{"compound": "MoN", "space_group": "P63/mmc", "system": "-1% biaxial strain in the (11-20) plane", "experiment": "unstrained MoN (P63mc): volume = 10.01 Å³/atom (diffraction)", "method": "DFT-HSE06", "volume [Å³/atom]": 9.6}
{"compound": "P2 Se3", "space_group": "P2₁/c, monoclinic", "method": "r²SCAN+rVV10", "volume [Å³/atom]": 25.3}
{"compound": "Al5 La1 Mg7", "space_group": "Imm2, orthorhombic", "method": "DFT-r2SCAN", "reflectance (450 nm) [%]": 74, "reflectance (550 nm) [%]": 76, "reflectance (633 nm) [%]": 77, "reflectance (650 nm) [%]": 77}
{"compound": "α-quartz SiO₂", "system": "Hf_Si-As_Si", "method": "DFT-r2SCAN", "remark": "As_Si–Hf_Si(-1) has rearranged away from the named sites; the host may rearrange around As_Si–Hf_Si(-1)", "metastable transition level above valence band (0/-1) [eV]": 2.69}
{"compound": "CuAl₂(110) covered by Pt(111)", "method": "r²SCAN+rVV10", "work of separation [J/m²]": 5.05, "shortest distance across [Å]": 2.45, "contact potential [eV]": 1.32}
{"compound": "Cu1 O1 Se1 Y1", "space_group": "P4/nmm, tetragonal", "system": "point defect Y_Cu", "method": "DFT-HSE06", "transition level above valence band (-1/-2) [eV]": 2.15, "transition level below conduction band (-1/-2) [eV]": 0.28}
{"compound": "La4ScSb5", "space_group": "I4/mmm", "method": "r²SCAN+rVV10", "electrons per atom (filled shells, La 5d)": 2.0, "electrons per atom (filled shells, La 4f)": 0.2, "band centre from the Fermi level (filled shells, La 4f) [eV]": -1.25, "electrons per atom (filled shells, Sc 3d)": 1.6, "band centre from the Fermi level (filled shells, Sc 3d) [eV]": -1.55, "electrons per atom (filled shells, Sb 5s)": 1.5}
{"compound": "Ba1 Cd1 S4 Si1", "space_group": "Ama2, orthorhombic", "method": "r²SCAN+rVV10", "bulk modulus [GPa]": 39}
{"compound": "Be1 Lu1 S3 Tl1", "space_group": "Cmcm, orthorhombic", "method": "DFT-r2SCAN", "electrons per atom (filled shells, S 3p)": 4.6, "band centre from the valence band top (filled shells, S 3p) [eV]": -2.47}
{"compound": "Ba11 S26 Ta6", "space_group": "P1, triclinic", "method": "r²SCAN+rVV10", "energy above hull [meV/atom]": 22, "cohesive energy [eV/atom]": 5.46, "density [g/cm³]": 5.04, "formation energy with spin-orbit coupling [eV/atom]": -1.868}
{"compound": "Ru4 Ta1 Ti5", "space_group": "P4/mmm, tetragonal", "method": "DFT-r2SCAN", "states at the Fermi level [per eV per atom]": 0.48}
{"compound": "LaY3Rh4", "space_group": "R-3m", "method": "DFT-r2SCAN", "reflectance (450 nm) [%]": 40, "reflectance (550 nm) [%]": 41, "reflectance (633 nm) [%]": 51, "reflectance (650 nm) [%]": 53}
{"compound": "NiAs-type ScTe", "space_group": "P6₃/mmc, hexagonal", "method": "DFT-HSE06", "density of states within about 0.2 eV of the Fermi level [states/eV per atom]": 0.540}
{"compound": "Co1 Mn2 Te4", "space_group": "C2/m, monoclinic", "method": "DFT-r2SCAN", "elastic constant (C44) [GPa]": 32.9, "elastic constant (C55) [GPa]": 23.9, "elastic constant (C66) [GPa]": 21.1, "elastic constant (C15) [GPa]": -8.9, "elastic constant (C25) [GPa]": 6.5, "elastic constant (C35) [GPa]": 0.8}
{"compound": "BaLaAgTe2S", "space_group": "Cmcm", "method": "r²SCAN+rVV10", "field gradient Vzz (Ag) [×10²¹ V/m²]": -1.18, "field gradient's asymmetry (Ag)": 0.76, "field gradient Vzz (Ba) [×10²¹ V/m²]": 1.08, "field gradient's asymmetry (Ba)": 0.23, "quadrupole coupling size (Ba) [MHz]": 6.17, "highest NQR line (Ba) [MHz]": 3.11}
{"compound": "ordered Sc₀.₅Al₀.₅N", "space_group": "P4/nmm, tetragonal", "method": "DFT-r2SCAN", "lowest optical phonon at the zone centre (negative if imaginary) [cm⁻¹]": 110.5}
{"compound": "Pb2 Si3", "space_group": "R-3m, rhombohedral", "method": "DFT-HSE06", "computed band gap [eV]": 0.00}
{"compound": "Ga3 Sn1 Sr4", "space_group": "Pmm2, orthorhombic", "method": "DFT-r2SCAN", "mean Bader basin volume (Sr) [Å³]": 23.3, "mean Bader basin volume (Ga) [Å³]": 39.3, "mean Bader basin volume (Sn) [Å³]": 46.5}
{"compound": "Al2 Se3", "space_group": "Cc, monoclinic", "system": "point defect Al_Se, 4a site, fractional coordinates 0.15, 0.25, 0.89, growth limit where the defect forms most readily", "method": "r²SCAN+rVV10 with HSE06 band edges", "remark": "further charges may be stable", "formation energy with Fermi level at valence band top (charge +3) [eV]": -0.23, "formation energy with Fermi level at valence band top (charge +2) [eV]": 0.21, "formation energy with Fermi level at valence band top (charge +1) [eV]": 0.93, "formation energy with Fermi level at valence band top (charge 0) [eV]": 2.26, "formation energy with Fermi level at valence band top (charge -1) [eV]": 3.90, "formation energy with Fermi level at valence band top (charge -2) [eV]": 7.17}
{"compound": "Cd2 Hg1 Te3", "space_group": "Cmc2₁, orthorhombic", "system": "point defect Te_Cd, at the defect's most favorable μ limit", "method": "r²SCAN+rVV10 with HSE06 band edges", "formation energy with Fermi level in mid gap [eV]": 1.23}
{"compound": "Ba1 Cu1 S3 Sc1", "space_group": "Cmcm, orthorhombic", "method": "DFT-r2SCAN", "rms displacement at 298 K (Sc, a) [Å]": 0.086, "rms displacement at 298 K (Sc, b) [Å]": 0.092, "rms displacement at 298 K (Sc, c) [Å]": 0.081, "rms displacement at 298 K (S, a) [Å]": 0.085, "rms displacement at 298 K (S, b) [Å]": 0.088, "rms displacement at 298 K (S, c) [Å]": 0.084}
{"compound": "Na2S·5H2O", "space_group": "Cmcm", "system": "electrons", "method": "r²SCAN + SOC", "Seebeck coefficient at 300 K (doping 1e+18 per cm³) [μV/K]": -384, "Seebeck coefficient at 300 K (doping 1e+19 per cm³) [μV/K]": -196, "Seebeck coefficient at 300 K (doping 1e+20 per cm³) [μV/K]": -60}
{"compound": "CsSmCdS3", "space_group": "Cmcm", "method": "DFT-r2SCAN", "density [g/cm³]": 4.55, "energy above competing phases [meV/atom]": 7}
{"compound": "Ba2ZnAs2", "space_group": "Cmc21", "system": "at 300 K", "method": "r²SCAN+rVV10", "lattice thermal conductivity (a) [W/(m K)]": 2.8, "lattice thermal conductivity (b) [W/(m K)]": 0.87, "lattice thermal conductivity (c) [W/(m K)]": 1.2}
{"compound": "C₁₄H₁₂CuN₆O₂S₂", "space_group": "P-1, triclinic", "method": "r²SCAN+rVV10", "magnetisation [T]": 0.028}
{"compound": "Fe17 O24", "space_group": "Cm, monoclinic", "method": "r²SCAN+U", "largest atomic moment [μB]": 3.90, "magnetisation [T]": 0.83}
{"compound": "Ge2 Sb1 Ti5", "space_group": "I4/mcm, tetragonal", "method": "DFT-r2SCAN", "mean Bader charge (Ti) [e]": 1.03, "mean Bader charge (Ge) [e]": -1.64, "mean Bader charge (Sb) [e]": -1.85}
{"compound": "anatase TiO₂", "system": "point defect Al_Ti", "method": "DFT-HSE06", "remark": "shallow levels aren't counted", "lowest stable charge [e]": -1}
{"compound": "Ca1 Si1 Sr1", "space_group": "F-43m, cubic", "experiment": "Ca1 Si1 Sr1 (Pnma): volume = 30.63 Å³/atom (diffraction)", "method": "OFR2", "volume [Å³/atom]": 33.0}
{"compound": "Ag3 Al2 In1 Se6", "space_group": "I-4, tetragonal", "method": "r²SCAN+rVV10 shifted to the HSE06 gap", "computed onset above band gap [eV]": 0.15, "onset of direct absorption at 10 per μm [eV]": 3.08, "direct absorption at 589 nm [per μm]": 2.9, "efficiency of an ideal solar cell 0.5 μm thick by direct absorption [%]": 23.0}
{"compound": "Rb4HgP2", "space_group": "R-3m", "method": "DFT-r2SCAN", "hole mass (harmonic mean over directions) [m_e]": 2.038}
{"compound": "C₁₄H₉Fe₂O₇PS₂", "space_group": "P-1, triclinic", "system": "Mössbauer hyperfine parameters of 57Fe", "method": "r²SCAN+rVV10", "mean isomer shift against α-iron [mm/s]": -0.19}